First-principles data

crystal  symmetry  system  functional  remark  result  experiment
Ta₂V₃Mo₃  Immm  -  r2SCAN  -  shear modulus G 53.9 GPa; E 150 GPa; Poisson's coefficient ν 0.39; density 10.9 g/cm3; modulus of hydrostatic compression 218 GPa; universal anisotropic index 2.6  -
Hf2(CN2)N2  P-3m1  -  r2SCAN+rVV10  -  density 8.27 g/cm3; energy relative to the most stable decomposition products -36 meV per atom; cohesive energy 7.09 eV per atom  -
BaCa4Ag5  P4/mmm  -  r2SCAN  -  shear modulus G 15.7 GPa; E 41.1 GPa; Poisson's coefficient ν 0.31; density 5.22 g/cm3; modulus of hydrostatic compression 36.6 GPa; universal anisotropic index 0.10  -
Ca3Be2TiSi2As6O20  P-3c1  -  r2SCAN  -  volume 13.5 Å³ per atom  volume 13.45 Å³/atom (diffraction)
TlB₁₅As₈P₈  C2  (101̄) slab  r2SCAN  -  valence band maximum below the vacuum level 5.04 eV  -
PuRu₂  P6₃/mmc  -  TASK  doubtful  net magnetization 1.31 Bohr magnetons per atom  -
beta-silicon nitride  -  (O_N + Hᵢ) complex  HSE06  the host may rearrange around O_N–H_i(0)  binding energy Eb for (O_N–Hᵢ)⁰ formed from O_N⁺ + Hᵢ⁻ (positive = bound) 2.62 eV  -
calcium pyrotantalate  C2/m  F_O, 8j site at (0.23, 0.16, 0.21)  r2SCAN with HSE06 band edges  -  (+/0) CTL above the VBM 4.99 eV; (+/0) CTL below the CBM 1.26 eV; (0/-) CTL above the VBM 5.43 eV; (0/-) CTL below the CBM 0.82 eV  -
Zr₂V₃Ru  P6₃/mmc  (101̄1) slab, outermost layer half a plane of Ru, subsurface ZrV  r2SCAN  -  mean in-plane tensile surface stress 2.1 N/m  -
HfSeS  P-3m1  2 + 2 superlattice  PET-OMAD-S+D3(BJ) (machine-learned potential)  -  volume 21.4 Å³ per atom  -
LiBeN  P2₁/c  Co_Li  DD-RSH-CAM  -  (2+/+) CTL above the VBM 0.23 eV; (2+/+) CTL below the CBM 4.73 eV; (+/0) CTL above the VBM 3.87 eV; (+/0) CTL below the CBM 1.09 eV; (0/-) CTL above the VBM 4.96 eV; (0/-) CTL below the CBM 0.00 eV  -
ordered MnSb₀.₂As₀.₈  Immm  -  HSE06  -  electronic density of states near the Fermi level (within about 0.2 eV) 0.239 states/eV per atom; degree of spin polarisation around EF 72.93 %; largest on-site spin moment 4.380 μB  -
AuBiS2  R-3m  +1.5% biaxial strain in the (0001) plane, other dimensions held  GW (G₀W₀@HSE06)  -  theoretical band gap Eg 1.32 eV  -
ZnSn₂O₅  Cmcm  Znᵢ  r2SCAN with HSE06 band edges  further charges may be stable  (2+/+) CTL above the VBM 2.65 eV; (2+/+) CTL below the CBM 0.09 eV; (+/0) CTL above the VBM 2.72 eV; (+/0) CTL below the CBM 0.02 eV  -
wurtzite cadmium sulfide  P6₃mc  XPS Cd 3d5/2 signal  HSE06  -  core-level-to-VBM binding energy difference 401.38 eV  -
stephanite (Ag₅SbS₄)  -  (110) slab, outermost layer half a plane of Ag, subsurface half a plane of S, half a plane of S, half a plane of Ag and Ag  r2SCAN  -  outward relaxation of surface Ag atoms relative to the slab center -0.73 Å  -